DFT results

r2SCAN+rVV10 run on monoclinic CdC4N2H4Cl2 [C2/m] finished: atomic volume = 12.6 Å³/atom [lab value: volume = 12.78 Å³/atom (295 K, diffraction)]